DFT results

Zr2As2S [P-3m1] by DFT-r2SCAN → formation enthalpy -1.04 eV/atom
TeO2 [P3121, no. 152] by r2SCAN+rVV10 → formation enthalpy -1.11 eV/atom; vs experiment: TeO2 (P43212): formation enthalpy = -322.7 kJ/mol (298.15 K)